formula  space group  case  method  result  experiment
intermetallic Sc6Mg2Co  Amm2  -  DFT (r2SCAN)  cell volume per atom 23 Å³ per atom  -
CaGeO3  P-1  F on O's site, site 2i at 0.36 0.88 0.62  r2SCAN with HSE06 band edges  zero-phonon line energy E_ZPL for capture of a hole by the defect with charge -1 3.24 eV; structural relaxation energy after a defect of charge -1 captures a hole 1.70 eV; mean phonon energy of the q → q + 1 hole-capture transition with q = -1 43 meV; lower bound on the HR factor for hole capture at charge -1 39.2; ΔE_b (classical, nonradiative hole capture, q = -1) 0.35 eV; peak emission energy E_em for hole capture at charge -1 (if radiative) 1.54 eV  -
F5 Ni3 O1  P1  -  r2SCAN+U shifted to the HSE06 gap  refractive index n (λ → ∞) 1.68; high-frequency dielectric constant 2.82; index of refraction at 589 nm 1.73; static electronic birefringence 0.044; birefringence value (Δn) at λ = 589 nm 0.052; Abbe's number 15  -
Cs3Ti2Cl9  P63/mmc  -  r2SCAN+U+rVV10  cell volume per atom 29 Å³ per atom  volume = 29.85 Å³/atom (diffraction)
Ag1 As1 Mg1 O4  I-4  -  DFT (r2SCAN)  arsenic electric field gradient (V_zz) -0.50 ×10²¹ V/m²; η of the EFG at As 0.00; As quadrupolar coupling magnitude 3.77 MHz; highest As NQR frequency 1.88 MHz; oxygen electric field gradient (V_zz) 11.9 ×10²¹ V/m²; η of the EFG at O 0.36  -
Pd3Te2  Cmcm  -  DFT (r2SCAN)  Bader partial charge averaged over Pd sites -0.10 e; Bader partial charge averaged over Te sites 0.16 e  -
Y3NiPt2In3  P-62m  -  DFT (r2SCAN)  unscreened Drude plasma energy 3.95 eV; minimum unscreened plasma energy over polarizations 3.10 eV; α_s (opaque sample) 44 %; visible transmittance T_vis at a film thickness of 10 nm 23 %; average interband dielectric loss factor ε″ over the 800–2500 nm band 25  -
Sc2SbSe  Pnma  -  DFT (r2SCAN)  density 5.16 g/cm³; E_hull (compound itself excluded from the hull) -15 meV per atom; cohesive energy E_c 4.78 eV per atom; total DOS at the Fermi energy 0.43 per eV per atom  -
LiCuPaS3  P21/m  -  DFT (r2SCAN)  lithium electric field gradient (V_zz) -0.041 ×10²¹ V/m²; η of the EFG at Li 0.55; Li quadrupolar coupling magnitude 0.039 MHz; highest Li NQR frequency 0.021 MHz; copper electric field gradient (V_zz) 0.36 ×10²¹ V/m²; η of the EFG at Cu 0.48  -
Ba3Ru2O9  R-3m  -  DFT (r2SCAN)  density 6.53 g/cm³; E_hull (compound itself excluded from the hull) 15 meV per atom; cohesive energy E_c 5.18 eV per atom; total DOS at the Fermi energy 0.48 per eV per atom  -
skutterudite IrP3  -  substitutional As impurity at the P site (As_P), in the growth that favours it most  r2SCAN with HSE06 band edges  E_form (E_F at midgap) 0.19 eV  -
manganese cobalt iron nitride MnCo2FeN  P4/mmm  -  PET-OMat-S (machine-learned potential)  formation energy per atom -0.1 eV per atom  -